Computed values

Within DFT-r2SCAN, As6 O24 Sr1 Ti4 (R-3) is found to have a phonon entropy at 50 K of 56 J/(mol K), a phonon entropy at 100 K of 178 J/(mol K), a phonon entropy at 200 K of 438 J/(mol K), a phonon entropy at 298 K of 662 J/(mol K), a phonon entropy at 600 K of 1162 J/(mol K) and a phonon entropy at 1000 K of 1578 J/(mol K). stannite-type Ag₂FeSnS₄ was studied in DFT-r2SCAN, where its phonon entropy at 50 K equals 53.6 J/(mol K), its phonon entropy at 100 K equals 118.4 J/(mol K), its phonon entropy at 200 K equals 220.0 J/(mol K), its phonon entropy at 298 K equals 290.4 J/(mol K), its phonon entropy at 600 K equals 424.0 J/(mol K) and its phonon entropy at 1000 K equals 524.8 J/(mol K). In the lab, it shows a standard entropy of 273 J/(mol K) (powder, 298 K, slope of solid-state EMF at 450-514 K).